DFT results

triclinic C20H14ClNO2 (P-1) by r2SCAN+rVV10 shifted to the HSE06 gap => direct absorption edge (α = 1 μm⁻¹) 3.06 eV, calculated absorption onset relative to the band gap 0.07 eV, direct absorption edge (α = 10 μm⁻¹) 3.21 eV, linear absorption coefficient (direct transitions, 589 nm) 0.00 per μm, ideal solar cell efficiency η (thickness L = 0.5 μm, direct absorption) 3.9 %
tetragonal MgK2GeS4 (I-42m) by r²SCAN => lowest optical phonon frequency at Γ (imaginary shown as negative) 88.27 cm-1, ε∞ (isotropic average) 4.010, orientationally averaged refractive index in the long-wavelength limit 2.002, signed birefringence (nε − nω) 0.122
monoclinic ThCaLi2S4 (P2/m) by HSE06 => calculated lowest direct bandgap 2.96 eV, calculated band gap including spin-orbit coupling 2.95 eV, calculated smallest same-k valence-to-conduction gap with SOC 2.95 eV
monoclinic CdAg2SiTe3S (Cm), element: S, hole: whole by r2SCAN, with a whole hole => first inflection point of the S K-edge with a full core hole 2471.0 eV, position of the lowest-energy peak in the sulfur K-edge X-ray absorption spectrum calculated with a full 1s core hole 2473.8 eV, S K-edge XANES first-peak cross section (full core hole) 0.151 Mb, position of the most intense feature in the sulfur K-edge spectrum calculated with a full 1s hole 2473.8 eV
rhombohedral Mg3TeO6 (magnesium orthotellurate) (R3) by r2SCAN shifted to the HSE06 gap => index of refraction at 589 nm for light polarized perpendicular to the c-axis 1.80, refractive index along the c axis at 589 nm 1.79
K2VI5 (C2) by HSE06 => calculated band gap 2.3 eV
triclinic Ag4SF (P-1) by HSE06 => calculated lowest direct bandgap 1.14 eV, calculated band gap including spin-orbit coupling 0.46 eV
HgFePuO6 (P-31c) by r2SCAN+U => calculated lowest direct bandgap 1.10 eV, calculated band gap including spin-orbit coupling 1.00 eV
hexagonal Cr2GaC (chromium gallium carbide) (P6_3/mmc), neutral vacancy on the carbon sublattice (V(C)), C-rich conditions by r²SCAN => formation energy before relaxation 1.72 eV, change in total magnetization 0.0 μB
Cr5Si3 (P63/mcm) by PBEsol => magnetization M 0.0 μB per atom
cubic zinc thioindate by r²SCAN => electronic band gap at 300 K from the r2SCAN meta-GGA 1.58 eV; vs lab value: band gap = 2.0 eV (powder, UV-vis absorption edge)
monoclinic PaOBr3 (protactinium(V) oxybromide) (C2/m) by r2SCAN+rVV10 => ⟨V_Bader⟩(Pa) 17.3 Å³, ⟨V_Bader⟩(O) 12.5 Å³, ⟨V_Bader⟩(Br) 37.8 Å³
LiTaB3 (R-3m) by r²SCAN => mean surface energy of the equilibrium morphology 0.84 J m-2, percentage of total facet area from the dominant form in the equilibrium morphology 68 %, particle flatness (Wulff model) 5.4, crystal elongation from the Wulff construction 1, sphericity of the Wulff shape 0.61, formation energy at a particle size of 5 nm -0.460 eV per atom
Ca2Ir2Al (C2/c), 193Ir Mössbauer spectrum by r²SCAN => isomer shift (IS) at the Ir site relative to Ir metal 1.55 mm/s
monoclinic CdCa2BaBr8 (P2/m) by r2SCAN+rVV10 => electron band mass 0.60 m₀
monoclinic FeMg3O4 (C2/m) by r2SCAN+U+rVV10 => ΔEf -2.6 eV per atom
triclinic PtCu3O6 (P1) by r2SCAN+U => mean atomic volume 10 Å^3/atom
B4 magnesium selenide by PBEsol => lowest optical phonon frequency at Γ (imaginary shown as negative) 54.10 cm-1, ε∞ (isotropic average) 4.754, orientationally averaged refractive index in the long-wavelength limit 2.180, signed birefringence (nε − nω) 0.031; vs lab value: MgSe (rock salt, Fm-3m): refractive index = 2.44 (at 589 nm); MgSe (rock-salt, Fm-3m): electronic permittivity = 5.95
monoclinic KInS2O8 (C2/m) by r²SCAN => energy above the ground-state hull 0.0 meV per atom, crystal binding energy relative to isolated atoms 4.42 eV per atom, crystal density 3.27 g/cm^3
C11H13ClN2O (P-1), +1.5% uniaxial strain along [100] by HSE06+D3 (remark: doubtful) => electron band mass 4.83 m₀
rhombohedral Ag2MgBa (R3m) by r²SCAN => principal EFG component Vzz at the Ba site -4.97 ×10²¹ V/m², electric field gradient asymmetry η at the barium nucleus 0.00, Ba quadrupolar coupling magnitude 28.4 MHz, frequency of the uppermost Ba NQR line 14.2 MHz, principal EFG component Vzz at the Mg site 2.23 ×10²¹ V/m², electric field gradient asymmetry η at the magnesium nucleus 0.00
triclinic C12H20N2O6 (P-1) by r2SCAN+rVV10 => calculated band gap 5.0 eV
orthorhombic InVO4 (indium orthovanadate) (Cmcm) by HSE06 => calculated band gap 4.7 eV
α-aluminum(III) oxide, vacancy–hydrogen defect pair (V(Al)–H(i)) by HSE06 => ε(0/-) − Ev 1.36 eV, Ec − ε(0/-) 6.74 eV, ε(-/2-) − Ev 1.76 eV, Ec − ε(-/2-) 6.34 eV
AuPd4In (Cmmm) by HSE06 (remark: doubtful: it relaxed to a cell whose proportions differ from the given one's by over 8%) => bulk modulus 151 GPa
rhombohedral HgCu2O3 (R-3m) by PBEsol => bulk modulus 153 GPa
SrZnSb (C2/m), at 600 K by r2SCAN+rVV10 => median MFP of heat-carrying phonons 13 nm, median velocity of the phonons responsible for heat conduction 2.0 km s⁻¹, κ-weighted median phonon relaxation time 5.2 ps
trigonal Ru8Ca3SrBa12O36 (P-3m1) by r²SCAN => n-type DOS effective mass 9.4 m₀, CB effective density of states at 300 K 7.2e+20 per cm³, CB1–CB2 separation within the CBM spin channel 0.00 eV, hole effective mass 7.7 m₀, hole DOS effective mass 7.2 m₀, NV (300 K) 4.8e+20 per cm³
Cu3Au-type Ir3V by r²SCAN => ratio of absorption cross-section to particle volume for a small sphere suspended in water at wavelengths of 400 to 700 nm 6.0 μm²/μm³, ratio of absorption cross-section to particle volume for a small sphere suspended in water at wavelengths of 700 to 1350 nm 2.2 μm²/μm³
hexagonal Cu2Pt3Sr (P6/mmm) by r²SCAN => Sr 4d contribution to N(EF) in states per eV per Sr atom 0.090, Pt 5d contribution to N(EF) in states per eV per Pt atom 0.54, Cu 3d contribution to N(EF) in states per eV per Cu atom 0.26
CsBe2InF8 (C2/m) by r2SCAN with spin–orbit coupling => spin splitting of the valence band 0.00 meV, k-linear spin-splitting coefficient of the valence band 0.00 eV Å, spin splitting of the conduction band 0.00 meV, spin-splitting coefficient αCB 0.00 eV Å
Sc2Cu2P3 (C2/m) by r²SCAN => rms Fermi velocity 3.48 10⁵ m/s, ħω_p,a 1.03 eV, plasma frequency along the b axis 1.53 eV, intraband plasma frequency for c-axis polarisation 1.22 eV